Calculated properties

Calculations on Sr2AlNbO6 (Fm-3m) with r2SCAN+D3(BJ)+SOC yield an average volume per atom of 11.7 Å³/atom. Calculations on a neutral Si vacancy (14-fold site) in ZrTiGeSi3 (C2221) (36-atom cell) with r2SCAN yield a DOS within ~0.4 eV of E_F of 0.421 states/eV per atom. With r2SCAN, we obtain for La4InGa3 (R-3m) a real part ε_1 of the complex permittivity for 633 nm light of -2.2 and an imaginary part of the dielectric function at 633 nm of 24. Calculations on C13H11Br2N2Sb (Cm) (at 2 GPa) with DD-RSH-CAM yield a theoretical min. direct gap of 4.125 eV. Calculations on scandium orthoaluminate (P21/m) with r2SCAN yield a vibrational free energy F_vib at T = 50 K of 81 meV per atom, a vibrational free energy F_vib at T = 100 K of 81 meV per atom, a vibrational free energy F_vib at T = 200 K of 76 meV per atom, a vibrational free energy F_vib at T = 298 K of 65 meV per atom, a vibrational free energy F_vib at T = 600 K of -2 meV per atom and a vibrational free energy F_vib at T = 1000 K of -144 meV per atom. Calculations on TaFeNiRu (Pmmm) with r2SCAN yield a Ta magnetic moment of -0.26 Bohr magnetons, a Fe magnetic moment of 2.66 Bohr magnetons, a Ni magnetic moment of 0.19 Bohr magnetons and a Ru magnetic moment of 0.32 Bohr magnetons. With r2SCAN, we obtain for SrB2PtO6 (R-3) (biaxial ε_∥ = +3%, (11-20) plane) a lowest Γ-point phonon frequency excluding acoustic modes (imaginary reported as negative) of 103.8 1/cm, an orientationally averaged electronic relative permittivity ε_r,∞ of 4.125 and a zero-frequency electronic refractive index (directional average) of 2.031. Calculations on Mg3SiO4F2 (Pnma) with HSE06 yield a theoretical bandgap energy of 7.19 eV. Calculations on BaLaCuSe2S (Cmcm) with r2SCAN+rVV10 yield a root mean square displacement (RMSD) of S along the crystallographic a axis at 298 K of 0.095 Å, a r.m.s. amplitude of vibration of sulfur parallel to the b axis at 298 K of 0.099 Å and an rms vibrational amplitude of sulfur in the c direction at 298 K of 0.082 Å. With r2SCAN+rVV10, we obtain for the 119Sn Mössbauer spectrum of LaAuSnTe3 (Cmcm) a Sn IS vs. CaSnO3 or SnO2 of 3.69 mm/s, a quadrupole splitting (QS) at the Sn site of -0.40 mm/s, an electric field gradient V_zz at Sn of 4.43 ×10²¹ V/m² and a Sn quadrupolar asymmetry parameter η_Q of 0.76. Calculations on Cr5B3 (I4/mcm) with r2SCAN yield an orbital-resolved DOS at E_F for Cr 3d (eV⁻¹ per Cr atom) of 1.05 and an orbital-resolved DOS at E_F for B 2p (eV⁻¹ per B atom) of 0.081. Calculations on LaY5Cu4 (P4/mmm) with r2SCAN yield a ρ_calc of 5.86 g/cm3, an energy relative to the most stable decomposition products of 31 meV per atom, an E_coh of 4.17 eV/atom and a N(E_F) of 0.74 per eV per atom. Calculations on Li8CeO6 (R-3) with r2SCAN yield an electronic contribution to the dielectric constant of 3.39, an ionic contribution to the dielectric constant of 8.80, a refr. index of 1.84, a birefringence δ of 0.038, a reflectance in the transparent region below the gap of 0.088 and an electronic polarizability volume of 15.3 Å³ per formula unit. Calculations on Ni4Sn3Bi (Cm) with WC yield a DOS within ~0.2 eV of E_F of 0.495 states/eV per atom. With rSCAN, we obtain for TaNbSnTe6 (Cm) a DOS within ~0.4 eV of E_F of 0.486 states/eV per atom. Calculations on CaAgVO4 (Pnma) with r2SCAN+U yield an enthalpy of formation of -2.35 eV/atom. Calculations on RaSrCuO3 (C2/m) with HSE06 yield a theoretical smallest direct band-gap energy E_g,dir of 3.17 eV and a theoretical energy gap including spin-orbit interaction of 2.64 eV. With r2SCAN, we obtain for Ca2Cu3Ga (R-3m) a C33 of 114.8 GPa, a C44 of 24.59 GPa, a Voigt-Reuss-Hill Poisson ratio ν_VRH of 0.303, a longitudinal wave velocity of the polycrystalline aggregate of 4.573 km/s, a transverse sound velocity v_t of the polycrystalline aggregate of 2.429 km/s and a Debye temperature from elastic constants of 309.9 K. With r2SCAN+U, we obtain for KMnSn3O8 (Cm) an electric field gradient V_zz at K of 2.11 ×10²¹ V/m², a K quadrupolar asymmetry parameter η_Q of 0.81, a magnitude of C_Q(K) of 3.07 MHz, a highest pure quadrupole resonance frequency of potassium of 1.70 MHz, an electric field gradient V_zz at Mn of 7.55 ×10²¹ V/m² and a Mn quadrupolar asymmetry parameter η_Q of 0.03. Calculations on Y2Au6Al (P-3m1) with r2SCAN yield a hyperbolic window width of 0.00 eV and an average interband contribution to Im(ε) in the 800–2500 nm range of 53. With r2SCAN, we obtain for the 119Sn Mössbauer spectrum of Ca2SnGeN4 (Pmn21) a Sn IS vs. CaSnO3 or SnO2 of 0.95 mm/s, a quadrupole splitting (QS) at the Sn site of 0.56 mm/s, an electric field gradient V_zz at Sn of -6.61 ×10²¹ V/m² and a Sn quadrupolar asymmetry parameter η_Q of 0.41. With r2SCAN, we obtain for Mg4ZnO5 (C2/m) an ε_s of 11.8. With r2SCAN+rVV10, we obtain for amorphous Si53La30Hf17 oxide (remark: a learned potential made the glass) a density d of 4.78 g/cm3. With r2SCAN+U, we obtain for SrZnCoF6 (P-31c) a shear modulus of elasticity of 26.1 GPa, a Young's modulus (Y) of 70.1 GPa, a lateral contraction ratio ν of 0.34, a ρ_calc of 4.22 g/cm3, a bulk modulus B of 73.9 GPa and a universal anisotropy index A^U of 1.3. Calculations on TiNb5 (C2/m) with r2SCAN yield a color coordinate L* of 78, a CIELAB a* of 2, a CIELAB b* of 0.00 and a CIELAB chroma C* of 2. Calculations on FrCrP2S7 (C2) with r2SCAN+rVV10 yield a ΔE_hull of 0.0 meV per atom, a ρ_calc of 3.34 g/cm3 and a ΔH_f (incl. SOC) of -0.736 eV/atom. Calculations on PtCu4Si (C2/m) with r2SCAN (remark: metallic, and in good metals electrons carry most of the heat) yield a B/G of 4.14, a speed of sound (longitudinal) of 4.75 km/s, a transverse speed of sound of 2.03 km/s, a Debye velocity of 2.30 km/s, a Θ_D of 296 K and an amorphous limit of the lattice thermal conductivity of 0.92 W m⁻¹ K⁻¹. Calculations on CaAg3Al3 (P21/m) with r2SCAN yield a bare intraband plasma frequency ħω_p of 5.05 eV, a smallest eigenvalue of the unscreened plasma frequency tensor of 4.37 eV, a lowest plasmon energy ħω_pl of 11.80 eV, a plasmonic quality factor −ε_1/ε_2 at 633 nm of 0.23, an α_s (opaque sample) of 32 % and a luminous transmittance of a 10 nm thick film of 16 %. With PBEsol+DMFT, we obtain for La2Cu2O5 (Pbam) (biaxial ε_∥ = -1.6%, (100) plane) a maximum long-time d-shell magnetic moment in the paramagnetic phase of 0.773 Bohr magnetons and a maximum instantaneous local moment of a d shell of 0.918 Bohr magnetons. Calculations on Ni7ZnSb2 (I4/mmm) with r2SCAN yield an enthalpy of formation of -0.06 eV/atom. With mBEEF, we obtain for BaSnO3 (R-3) (at 10 GPa) a theoretical min. direct gap of 4.246 eV. Experiment gives BaSnO3 (cubic perovskite, Pm-3m) at ambient pressure a smallest direct gap of 3.1 eV (single crystal, optical transmission). With r2SCAN+SOC, we obtain for YPo (Fm-3m) an average volume per atom of 31.8 Å³/atom. Measurements on YPo (Fm-3m) find a volume of 30.53 Å³/atom (diffraction).